Computed values

1. Sb2SSeTe, nanosheet, two layers, turned 180°, Te over Sb: PBE+D3(BJ) adhesion energy between the two layers 0.383 J/m^2
2. rhombohedral ScBiB$_{2}$S$_{6}$ [R-3]: hybrid DFT (HSE06) calculated direct gap E$_{g}$^dir 2.28 eV, calculated fundamental gap including spin–orbit effects 1.80 eV
3. orthorhombic NbTa$_{2}$TiB$_{4}$ [Pmm2]: DFT-PBEsol ρ$_{max}$/ρ$_{min}$ over crystal directions 2.08, smallest principal value of the phonon-limited resistivity tensor at 300 K 8.44 μΩ·cm, electrical resistivity of a square nanowire 8 nm wide at 300 K 23.5 μΩ·cm, electron mean free time in the Drude model at 300 K 25.9 fs, unscreened plasma energy ħω_p calculated with the PBEsol functional 3.91 eV, phonon-limited electrical resistivity at 77 K from the Ziman formula 0.92 μΩ·cm
4. NbSSe, sheet, bilayer, 180° twist, Se on top of S: PBE+D3(BJ) density of states within about 0.2 eV of the Fermi energy 0.901 states/eV per atom, adhesion energy between the two layers 0.391 J/m^2
5. orthorhombic NiCoFe [Imm2]: DFT (r2SCAN) maximum local magnetic moment 2.91 μ_B, J$_{s}$ 1.87 T, absolute value of the spin polarization at E$_{F}$ 65 %, FM stabilisation energy against the most favourable competing order 107 meV per magnetic atom; vs experiment: NiCoFe (Fm-3m): saturation magnetisation = 1.315 T
6. orthorhombic YI$_{3}$ [Cmcm]: r2SCAN+rVV10 cell volume per atom 36.4 A^3/atom; vs experiment: YI3 (R-3): volume = 42.23 Å³/atom (293 K, diffraction)
7. Cd3Mn2O5 [C2/m]: r2SCAN+U maximum local magnetic moment 4.29 μ_B, J$_{s}$ 0.00 T, FM stabilisation energy against the most favourable competing order -16.7 meV per magnetic atom
8. tetragonal ordered Sc$_{0.75}$Ga$_{0.25}$N [I4/mmm]: HSEsol calculated minimum direct energy gap 1.583 eV